First-principles data

Cs2Pd3PtH2 (space group #166) / r²SCAN / calculated minimum direct band gap 1.02 eV
NaLi3(SO4)2 (space group #3) / HSE / calculated minimum direct band gap 7.80 eV / calculated density 2.33 g cm⁻³ / decomposition energy (negative if stable) 40 meV atom⁻¹
Ba2CdP2 (space group #36) / r²SCAN / calculated minimum direct band gap 1.04 eV
La2PtH4O2 (space group #64) / HSE / calculated minimum direct band gap 2.21 eV
Fr2NaLaCl6 (space group #164) / r²SCAN0 / calculated minimum direct band gap 7.24 eV / calculated density 3.90 g cm⁻³ / decomposition energy (negative if stable) 47 meV atom⁻¹
CaIn2Te2I2 (space group #156) / HSE / calculated minimum direct band gap 1.82 eV
ZrI2 (space group R3m) / HSE / calculated minimum direct band gap 1.65 eV [lab value: ZrI2 (α (β-MoTe2 type), P21/m): band gap 0.1 eV (approximate, electrical)]
Fr2PaOF5 (space group I4mm) / HSE / calculated minimum direct band gap 5.76 eV
AgBiTeSe (space group #160) / HSE / calculated minimum direct band gap 1.52 eV / calculated density 8.00 g cm⁻³ / decomposition energy (negative if stable) 33 meV atom⁻¹
CsLa2CuS4 (space group #12) / HSE / calculated minimum direct band gap 2.93 eV
Si2NH7 (space group P21) / HSE / calculated minimum direct band gap 5.89 eV
Ac2S3 (space group #206), spin-restricted / HSE / calculated minimum direct band gap 3.87 eV / calculated density 5.46 g cm⁻³ [lab value: Ac2S3 (bcc, I-43d): density 6.75 g/cm³]
Tc5ZnGa3Si6 (space group #9) / HSE / calculated minimum direct band gap 1.44 eV
Ba2PdIrO6 (space group #225) / r²SCAN / calculated minimum direct band gap 0.88 eV
AuCrS2 (space group #166) / HSE / calculated minimum direct band gap 2.52 eV
InTaF6 (space group #148) / HSE / calculated minimum direct band gap 4.58 eV
Al5C3N (space group #186) / HSE / calculated minimum direct band gap 2.45 eV
NaIBr2 (space group #166) / r²SCANh / calculated minimum direct band gap 2.21 eV / calculated density 3.47 g cm⁻³
NaSb(BO3)2 (space group R-3) / HSE / calculated minimum direct band gap 5.98 eV / calculated band gap with SOC 5.66 eV
Cs2TeO3 (space group P321) / HSE / calculated minimum direct band gap 4.87 eV
PdZrS2 (space group P3m1) / HSE / calculated minimum direct band gap 1.14 eV
Sr2ScO3Cl (space group #129) / HSE / calculated minimum direct band gap 5.86 eV
Na6OS2 (space group #189) / HSE / calculated minimum direct band gap 2.54 eV
SrGa2Te4 (space group #82) / HSE / calculated minimum direct band gap 2.58 eV / calculated density 4.96 g cm⁻³ [lab value: SrGa2Te4 (I4/mcm): band gap 0.93 eV (powder, 295 K, diffuse reflectance)]
In2SiF6 (space group #225) / HSE / calculated minimum direct band gap 4.69 eV
SrTiO3 (space group #46) / HSE / calculated minimum direct band gap 3.48 eV [lab value: SrTiO3 (cubic perovskite, Pm-3m): smallest direct gap 3.77 eV (single crystal, 300 K, spectroscopic ellipsometry)]
CaTiO3 (space group #148) / HSE / calculated minimum direct band gap 5.43 eV [lab value: CaTiO3 (orthorhombic perovskite, Pnma): smallest direct gap 3.5 eV (Gamma-Gamma, approximate)]
Tl2PoSe4 (space group #26) / HSE / calculated minimum direct band gap 1.15 eV / calculated band gap with SOC 0.96 eV
Al2WN4 (space group Fd-3m) / r²SCAN / calculated minimum direct band gap 3.08 eV
CaMnTc2O6 (space group #146) / r²SCAN+U / calculated minimum direct band gap 1.56 eV
matlockite-type SrClF (space group #129) / GGA-PBE / calculated minimum direct band gap 5.95 eV
Li2SrO2 (space group #164) / HSE / calculated minimum direct band gap 6.01 eV